Computed values

* Fe<sub>7</sub>Ga in I4/mmm, tetragonal: r²SCAN, quasi-harmonic to first order, at constant pressure, with the electrons' part, if any heat capacity at constant pressure at 300 K (r2SCAN) 189.6 J/(mol K)
* TiSiAs in P4/nmm, tetragonal: r²SCAN, quasi-harmonic to first order, at constant pressure, with the electrons' part, if any heat capacity at constant pressure at 300 K (r2SCAN) 68.4 J/(mol K)
* NaLi11P4 in P3m1: r²SCAN+rVV10, quasi-harmonic to first order, at constant pressure, with the electrons' part, if any heat capacity at constant pressure at 300 K (r2SCAN) 346 J/(mol K)
* GaRuO<sub>4</sub> in P2<sub>1</sub>/c, monoclinic: r²SCAN, quasi-harmonic to first order, at constant pressure, with the electrons' part, if any heat capacity at constant pressure at 300 K (r2SCAN) 111.0 J/(mol K)
* SrZn<sub>2</sub>Sb<sub>2</sub> in P-3m1, trigonal: r²SCAN+rVV10, quasi-harmonic to first order, at constant pressure, with the electrons' part, if any heat capacity at constant pressure at 300 K (r2SCAN) 123.5 J/(mol K)
* Sc4Bi3 in I-43d: r²SCAN+rVV10, quasi-harmonic to first order, at constant pressure, with the electrons' part, if any heat capacity at constant pressure at 300 K (r2SCAN) 175.0 J/(mol K)
* Hf<sub>3</sub>Ni<sub>2</sub>Si<sub>3</sub> in Cmcm, orthorhombic: r²SCAN, quasi-harmonic to first order, at constant pressure, with the electrons' part, if any heat capacity at constant pressure at 300 K (r2SCAN) 183.2 J/(mol K)
* anatase hafnia (HfO2) in I4<sub>1</sub>/amd, tetragonal: r²SCAN, quasi-harmonic to first order, at constant pressure, with the electrons' part, if any heat capacity at constant pressure at 300 K (r2SCAN) 57.6 J/(mol K) [expt.: HfO2 (P21/c): heat capacity 60.3 J/(mol K) (298.15 K, evaluated compilation)]
* Sc<sub>3</sub>TiCo<sub>4</sub> in Im-3m, cubic: r²SCAN, quasi-harmonic to first order, at constant pressure, with the electrons' part, if any heat capacity at constant pressure at 300 K (r2SCAN) 188.8 J/(mol K)
* ScAlCO in P6<sub>3</sub>mc, hexagonal: r²SCAN, quasi-harmonic to first order, at constant pressure, with the electrons' part, if any heat capacity at constant pressure at 300 K (r2SCAN) 72.0 J/(mol K)
* Be<sub>2</sub>SnSiP<sub>4</sub> in I-4, tetragonal: r²SCAN, quasi-harmonic to first order, at constant pressure, with the electrons' part, if any heat capacity at constant pressure at 300 K (r2SCAN) 157.6 J/(mol K)
* LiBa2OsO6 in Fm-3m: r²SCAN, quasi-harmonic to first order, at constant pressure, with the electrons' part, if any heat capacity at constant pressure at 300 K (r2SCAN) 214 J/(mol K)
* Fe<sub>2</sub>Ni<sub>3</sub> in C2/m, monoclinic: r²SCAN, quasi-harmonic to first order, at constant pressure, with the electrons' part, if any heat capacity at constant pressure at 300 K (r2SCAN) 120.0 J/(mol K)
* alpha-diplatinum silicide (Pt2Si): r²SCAN, quasi-harmonic to first order, at constant pressure, with the electrons' part, if any heat capacity at constant pressure at 300 K (r2SCAN) 70.5 J/(mol K)
* Zr<sub>3</sub>OsB<sub>4</sub> in Pmmm, orthorhombic: r²SCAN, quasi-harmonic to first order, at constant pressure, with the electrons' part, if any heat capacity at constant pressure at 300 K (r2SCAN) 149.6 J/(mol K)
* MnAl<sub>2</sub>Ge in Cmcm, orthorhombic: r²SCAN, quasi-harmonic to first order, at constant pressure, with the electrons' part, if any heat capacity at constant pressure at 300 K (r2SCAN) 92.8 J/(mol K)